Calculated properties

Compound  Space group  System  Functional  Remark  Result  lab value
tetragonal Mg4ZnGa  P4/mmm, No. 123  -  r2SCAN+rVV10  -  N(E) within ~0.2 eV of EF 0.359 states/eV per atom  -
amorphous O66.67Si33.33  -  Cl interstitial  HSE06  this method failed its lab check; a learned potential made the glass; HSE06 spreads holes too much in silica  σ of ε(+1/0) − E_VBM over sites 0.31 eV; σ of ε(0/-1) − E_VBM over sites 0.18 eV  -
HfFe4Si2  Pnnm  -  r2SCAN  -  hafnium 5d density of states at the Fermi energy per eV per hafnium atom 0.47; iron 3d density of states at the Fermi energy per eV per iron atom 0.51; silicon 3p density of states at the Fermi energy per eV per silicon atom 0.11  -
monoclinic MnNb11As2Te14  Pm, No. 6  -  r2SCAN  -  crystallographic density Dx 7.00 g/cm³; energy above the lowest-energy combination of other phases 37 meV per atom; energy of cohesion 4.55 eV atom⁻¹; total DOS at the Fermi energy 0.45 per eV per atom  -
perovskite EuTiO3  Pm-3m, No. 221  based on the r2SCAN crystal structure  HSE06  -  calculated smallest direct band-gap energy Eg,dir 0.62 eV  -
orthorhombic VO2  Pnma, No. 62  -  r2SCAN+U  -  formation energy per atom -2.4 eV atom⁻¹  V2O4 (lenoblite): formation enthalpy -1435 kJ/mol (298 K)
FeB4  Pnnm  (101) surface, ending in B over B and Fe  r2SCAN  -  outward displacement of the outermost B atoms relative to the slab centre -0.02 angstrom  -
La3Pt4Ge4  Immm  -  r2SCAN  -  lightness (L*) 68; a* coordinate in CIELAB color space 5; b* (CIELAB color) 1; C*ab 6  -
orthorhombic Ag3Zn13  Amm2, No. 38  -  r2SCAN  -  interband part of Im ε(ω) at a photon energy of 0.5 eV 177; interband part of Im ε(ω) at a photon energy of 0.75 eV 87; interband part of Im ε(ω) at a photon energy of 1 eV 51; interband part of Im ε(ω) at a photon energy of 1.25 eV 35; interband part of Im ε(ω) at a photon energy of 1.5 eV 27; interband part of Im ε(ω) at a photon energy of 2 eV 13  -
film of Pd7Se2 (10-1) (P21/c) on HfW2 (100) (Fd-3m)  -  -  r2SCAN+rVV10  -  work of separation per unit area 4.86 J m-2; minimum interfacial distance 2.58 angstrom; Φ(film) − Φ(substrate) 1.11 eV  -
CO2  I-42d  -  r2SCAN  -  atomic volume 8 Å³ per atom  CO2 (Pa-3): volume 14.82 Å³/atom (150 K, diffraction)
monoclinic Cs2Bi2PuS6  C2/m, No. 12  -  r2SCAN+rVV10 shifted to the HSE06 gap  -  static refractive index n(0) 2.47; high-frequency dielectric constant ε∞ 6.13; n at 589 nm 2.74; birefringence Δn at long wavelengths 0.232; Δn(589 nm) 0.398; direct absorption onset at α = 1 μm⁻¹ 2.04 eV  -
monoclinic C14H14FeO7  P21, No. 4  -  r2SCAN with spin–orbit coupling  -  VB spin splitting 2 meV; conduction-electron spin splitting 0.00 meV  -
tetragonal TiFeIrZn  I-4m2, No. 119  -  r2SCAN  -  normalized volume derivative of the magnetic moment, (V/M)(dM/dV) 0.96; inverse volume compressibility 179 GPa  -
CaIr2GaSi  P4/nmm  -  r2SCAN  -  density of states at the Fermi energy 0.29 per eV per atom  -
L12 Pt3Pb  Pm-3m  -  r2SCAN  -  bare plasma frequency ωpl 2.14 eV; rms band velocity at the Fermi level 3.13 ×10⁵ m/s; λ × ρ0 37.1 ×10⁻¹⁶ Ω m²  -
rhombohedral Ni2S3  R-3, No. 148  -  r2SCAN  -  S-site Vzz -4.13 ×10²¹ V/m²; S quadrupolar asymmetry parameter ηQ 0.47; absolute value of the nuclear quadrupole coupling constant of sulfur 6.93 MHz; maximum sulfur nuclear quadrupole resonance (NQR) frequency 3.59 MHz  -
(10-10) hexagonal MnPdGe surface  P-62m, No. 189  terminated by Mn over Ge  r2SCAN  -  site-projected magnetic moment of the outermost Mn atoms 4.01 Bohr magnetons  -
tetragonal V2WRh9  P4/mmm, No. 123  -  r2SCAN  -  density of states at the Fermi energy 0.53 per eV per atom  -
Pm-3m LaB6(111) on Pm-3m TiRe(111)  -  -  r2SCAN+rVV10  -  work of separation per unit area 3.11 J m-2; minimum interfacial distance 2.13 angstrom; Φ(film) − Φ(substrate) -0.52 eV  -
orthorhombic BaSrY4Cu2O10  Pmc21, No. 26  -  r2SCAN shifted to the HSE06 gap  -  static refractive index n(0) 1.97; high-frequency dielectric constant ε∞ 3.89; n at 589 nm 2.02; birefringence Δn at long wavelengths 0.077; Δn(589 nm) 0.098; Vd 29  -
cubic ScMgPtAu  F-43m, No. 216  -  r2SCAN  -  occupation n_3d per Sc atom 1.9; occupied Sc 3d band centre relative to EF -2.76 eV; occupation n_5d per Pt atom 9.2; occupied Pt 5d band centre relative to EF -3.32 eV; occupation n_5d per Au atom 9.7; occupied Au 5d band centre relative to EF -5.29 eV  -
double perovskite LiLa2MoO6  -  -  r2SCAN+U  -  electron density-of-states effective mass 2.9 m_e; Nc at 300 K 1.2e+20 per cm³; separation between the lowest conduction band and the next one of the same spin 0.00 eV; absolute energy difference between the majority- and minority-spin conduction band edges 0.46 eV; mh* 9.7 m_e; hole DOS mass mdh 6.9 m_e  -
cubic Sc2PdAu  Fm-3m, No. 225  -  r2SCAN  -  second-order elastic constant C11 159 GPa; second-order elastic constant C12 100 GPa; second-order elastic constant C44 41.8 GPa  -